{"formula": "Ba2SnO4", "sg": "P21/m, monoclinic", "case": "4 GPa", "xc": "GGA-PBEsol", "remark": "without LO-TO splitting", "highest phonon wavenumber at q = 0 (without LO–TO splitting) [cm-1]": 673}
{"formula": "LiBiS2", "sg": "R-3m", "case": "+1.5% biaxial strain in the (0001) plane", "xc": "GGA-PBEsol", "remark": "without LO-TO splitting", "highest phonon wavenumber at q = 0 (without LO–TO splitting) [cm-1]": 261}
{"formula": "Ti2Ge3Si", "sg": "Pmma", "xc": "r2SCAN meta-GGA", "remark": "without LO-TO splitting", "highest phonon wavenumber at q = 0 (without LO–TO splitting) [cm-1]": 304}
{"formula": "Mg6GaSn", "sg": "P4/mmm, tetragonal", "xc": "SevenNet-l3i5 (machine-learned potential)", "remark": "without LO-TO splitting", "highest phonon wavenumber at q = 0 (without LO–TO splitting) [cm-1]": 221}
{"formula": "TiPb2O6", "sg": "P-31m", "xc": "SevenNet-0 (machine-learned potential)", "remark": "without LO-TO splitting", "highest phonon wavenumber at q = 0 (without LO–TO splitting) [cm-1]": 630}
{"formula": "YWMoO6", "sg": "P312", "xc": "r2SCAN meta-GGA", "remark": "without LO-TO splitting", "highest phonon wavenumber at q = 0 (without LO–TO splitting) [cm-1]": 735}
{"formula": "Pd2B", "sg": "Pnnm, orthorhombic", "case": "(100) biaxial strain, ε = -2.4%", "xc": "r2SCAN meta-GGA", "remark": "without LO-TO splitting", "highest phonon wavenumber at q = 0 (without LO–TO splitting) [cm-1]": 596}
{"formula": "olivine-type Mg2SnSe4", "xc": "r²SCAN+rVV10", "remark": "without LO-TO splitting", "highest phonon wavenumber at q = 0 (without LO–TO splitting) [cm-1]": 309}
{"formula": "RbNaCdSnS4", "sg": "I-4, tetragonal", "xc": "revPBE0+SOC", "remark": "without LO-TO splitting", "highest phonon wavenumber at q = 0 (without LO–TO splitting) [cm-1]": 353}
{"formula": "Mg2VN3", "sg": "Cmc21, orthorhombic", "xc": "r2SCAN meta-GGA", "remark": "without LO-TO splitting", "highest phonon wavenumber at q = 0 (without LO–TO splitting) [cm-1]": 871}
{"formula": "B2CSe", "sg": "I-42d", "xc": "r2SCAN meta-GGA", "remark": "without LO-TO splitting", "highest phonon wavenumber at q = 0 (without LO–TO splitting) [cm-1]": 966}
{"formula": "cubic Mg2Si", "case": "uniaxially strained by -2.4% along [001]", "experiment": "unstrained Mg2Si (Fm-3m): highest zone-centre phonon 266.9 cm⁻¹ (300 K, infrared-active TO mode)", "xc": "r2SCAN meta-GGA", "remark": "without LO-TO splitting", "highest phonon wavenumber at q = 0 (without LO–TO splitting) [cm-1]": 295}
{"formula": "jadeite (NaAlSi2O6)", "sg": "C2/c, monoclinic", "xc": "r2SCAN meta-GGA", "remark": "without LO-TO splitting", "highest phonon wavenumber at q = 0 (without LO–TO splitting) [cm-1]": 1085}
{"formula": "BaYFeO4", "sg": "Pnma, orthorhombic", "xc": "r²SCAN+U", "remark": "without LO-TO splitting", "highest phonon wavenumber at q = 0 (without LO–TO splitting) [cm-1]": 703}
{"formula": "In3GaP3As", "sg": "Cm, monoclinic", "case": "(001) biaxial strain, ε = -1.2%", "xc": "HSE06 hybrid DFT", "remark": "without LO-TO splitting", "highest phonon wavenumber at q = 0 (without LO–TO splitting) [cm-1]": 363}
{"formula": "La3GaOS5", "sg": "Pnma, orthorhombic", "xc": "r2SCAN meta-GGA", "remark": "without LO-TO splitting", "highest phonon wavenumber at q = 0 (without LO–TO splitting) [cm-1]": 445}
{"formula": "Mg2CdS3", "sg": "Cmc21, orthorhombic", "xc": "r2SCAN meta-GGA", "remark": "without LO-TO splitting", "highest phonon wavenumber at q = 0 (without LO–TO splitting) [cm-1]": 348}
{"formula": "Cu2Hg2Sc2TeS5", "sg": "P1, triclinic", "xc": "PET-OMAD-S (machine-learned potential)", "remark": "without LO-TO splitting", "highest phonon wavenumber at q = 0 (without LO–TO splitting) [cm-1]": 357}
{"formula": "BiCr2TiO8", "sg": "Cmmm, orthorhombic", "xc": "r²SCAN+U", "remark": "has imaginary modes; without LO-TO splitting", "highest phonon wavenumber at q = 0 (without LO–TO splitting) [cm-1]": 747}
{"formula": "Mn2AlB2 MAB phase", "case": "(001) biaxial strain, ε = +3%", "xc": "r2SCAN meta-GGA", "remark": "without LO-TO splitting", "highest phonon wavenumber at q = 0 (without LO–TO splitting) [cm-1]": 836}
{"formula": "AuAs3O8", "sg": "C2/m, monoclinic", "xc": "SevenNet-0 (machine-learned potential)", "remark": "without LO-TO splitting", "highest phonon wavenumber at q = 0 (without LO–TO splitting) [cm-1]": 865}
{"formula": "Ba2CaTe3", "sg": "P-3m1, trigonal", "xc": "SevenNet-0+D3(BJ) (machine-learned potential)", "remark": "without LO-TO splitting", "highest phonon wavenumber at q = 0 (without LO–TO splitting) [cm-1]": 161}
{"formula": "RuIr5", "sg": "Cmmm, orthorhombic", "case": "(001) biaxial strain, ε = +2%", "xc": "GGA-PBEsol", "remark": "without LO-TO splitting", "highest phonon wavenumber at q = 0 (without LO–TO splitting) [cm-1]": 207}
{"formula": "C12H12Ag2CoN8", "sg": "P-421c, tetragonal", "xc": "r²SCAN+rVV10", "remark": "without LO-TO splitting", "highest phonon wavenumber at q = 0 (without LO–TO splitting) [cm-1]": 3262}